Calculated properties

At the r²SCAN+rVV10 level, monoclinic YAl<sub>3</sub>N<sub>4</sub> (space group Cm) shows a net magnetic moment μ of 0.00 μB/atom.
At the r²SCAN+rVV10 level, monoclinic C<sub>10</sub>H<sub>10</sub>Cl<sub>4</sub>MnN<sub>2</sub> (space group C2/c) shows a net magnetic moment μ of 0.00 μB/atom.
At the r²SCAN+U level, Rb2TlUCl8 (space group P2/m) shows a net magnetic moment μ of 0.08 μB/atom.
According to r²SCAN+rVV10, triclinic PaBr<sub>3</sub> (space group P-1) has a net magnetic moment μ of 0.50 μB/atom.
According to vdW-DF3-opt2, C14 Laves phase NbFe<sub>2</sub> (space group P6<sub>3</sub>/mmc) has a net magnetic moment μ of 0.14 μB/atom.
According to r²SCAN+rVV10, triclinic AgPbH<sub>2</sub>Cl<sub>8</sub> (space group P-1) has a net magnetic moment μ of 0.00 μB/atom.
According to r²SCAN+U, monoclinic ZnCr<sub>2</sub>(PO<sub>4</sub>)<sub>2</sub> (space group C2/c) has a net magnetic moment μ of 0.00 μB/atom.
According to HSEsol, tetragonal UAuSb<sub>2</sub> (space group P4/nmm) (+3% biaxial (001) strain at constant perpendicular cell length) has a net magnetic moment μ of 0.00 μB/atom. Measurements on unstrained UAuSb2 (P4/nmm) find a saturation moment per atom of 0.2 μB (1.9 K, spontaneous magnetization).
At the vdW-DF-cx level, monoclinic TeSe<sub>4</sub>I (space group C2/m) shows a net magnetic moment μ of 0.00 μB/atom.
According to hybrid DFT (HSE06), rhombohedral BiScIrO<sub>6</sub> (space group R3) has a net magnetic moment μ of 0.00 μB/atom.
According to DFT (r2SCAN), orthorhombic GaHf<sub>2</sub>TaO<sub>8</sub> (space group Imm2) has a net magnetic moment μ of 0.00 μB/atom.
According to DFT (PBEsol), trigonal Ti<sub>9</sub>C<sub>2</sub>N<sub>4</sub> (space group P-3c1) has a net magnetic moment μ of 0.00 μB/atom.